SnPd2Tb (space group Fm-3m, cubic) | r2SCAN meta-GGA | temperature coefficient of resistivity at 300 K: 0.34 % per K | ρ(77 K): 29 μΩ·cm | 300 K resistivity of a 8 nm line along the most conductive of the three axes: 140 μΩ·cm | current-weighted electron mean free path at 300 K: 1.9 nm | transport relaxation time τ_tr (Drude model, 300 K): 2.1 fs | Wiedemann–Franz electronic thermal conductivity at 300 K: 6.3 W/m·K
CdSe2O5 (space group C2/c, monoclinic), p-type conduction | r²SCAN + SOC | maximum S²σ/τ at 300 K: 16 ×10¹⁰ W/(m K² s) | maximum S²σ/τ at 600 K: 25 ×10¹⁰ W/(m K² s) | maximum S²σ/τ at 900 K: 29 ×10¹⁰ W/(m K² s)
Fe4Be3Si3O12Se (space group P2, monoclinic) | r²SCAN+U shifted to the HSE06 gap | refractive index n (λ → ∞): 1.77 | electronic dielectric constant: 3.14 | refractive index n (λ = 589 nm): 1.81 | long-wavelength birefringence: 0.016 | optical anisotropy Δn (589 nm): 0.019 | Abbe's number: 32
TbPmK2O4 (space group P2/m, monoclinic) | r2SCAN meta-GGA | effective electron mass at 18° to the c direction: 0.66 m₀ | m_e* perpendicular to that axis: 0.76 m₀
Sr5O4Te (space group Cmmm, orthorhombic) | HISS | band gap calculated with HISS: 3.35 eV | calculated smallest vertical gap relative to the band gap E_g, both from HISS: 0.02 eV
ThNF (space group R-3m), Th vacancy | HSE06 hybrid DFT | charge-state transition level (2+/+) under the CBM: 2.64 eV
CoMnGe (space group P63/mmc, hexagonal) | DFT (PBEsol) | lattice parameter a: 4.023 Å | unit cell dimension c: 5.022 Å | density ρ: 8.801 g cm⁻³ | avg. NN distance r_NN: 2.385 Å | average bond length from Ge to its 11 closest atoms: 2.530 Å; vs observed: a = 4.087, c = 5.316 Å (hexagonal Ni2In-type, X-ray diffraction)
C28H34N4O4 (space group P-1, triclinic) | r²SCAN+rVV10 | VB1–VB2 splitting: 0.30 eV
ScPSe2S2 (space group P-1, triclinic) | HSE06 hybrid DFT | calculated direct band gap: 2.22 eV | bandgap calculated with spin–orbit coupling (SOC): 2.07 eV
BiCu2CsCl6 (space group R-3, rhombohedral) | DFT (PBEsol) | C33: 17.39 GPa | C44: 3.22 GPa | ν_H: 0.399 | polycrystalline longitudinal sound velocity: 2.371 km/s
OsMgAcO6 (space group P312, trigonal) | r²SCAN shifted to the HSE06 gap | refractive index for 589 nm light polarised normal to the c axis: 1.06 | c-axis refractive index at 589 nm: 2.63
LiSi2B (space group P42/nmc, tetragonal), conduction electrons | HSE06 + SOC | Seebeck coefficient S at T = 600 K and doping concentration 1e+18 cm⁻³: -720 μV K⁻¹ | Seebeck coefficient S at T = 600 K and doping concentration 1e+19 cm⁻³: -522 μV K⁻¹ | Seebeck coefficient S at T = 600 K and doping concentration 1e+20 cm⁻³: -327 μV K⁻¹ | Seebeck coefficient S at T = 600 K and doping concentration 1e+21 cm⁻³: -144 μV K⁻¹
CoSbS (space group Pca21, orthorhombic) | r²SCAN shifted to the HSE06 gap | a-axis refractive index at 589 nm: 5.46 | refractive index n_b at 589 nm: 5.83 | c-axis refractive index at 589 nm: 5.31
hexagonal GaN (0001)A on top of Ag2SiS3 (10-1) | r²SCAN+rVV10 | separation work: 0.85 J/m2 | shortest interatomic distance across the interface: 1.61 Å | potential step due to the interface dipole: 0.09 eV
Zn3BeTe4 (space group P-4m2, tetragonal), +2.4% biaxial strain in the (100) plane | DFT (PBEsol) | lowest zone-center optical phonon frequency (negative if imaginary): 49.46 1/cm | mean clamped-ion dielectric constant: 8.715 | zero-frequency electronic refractive index (directional average): 2.952
AlBe on amorphous Al2O3 | r²SCAN with HSE06 band edges (remark: a learned potential made the glass; doubtful) | φ_Bp: 4.77 eV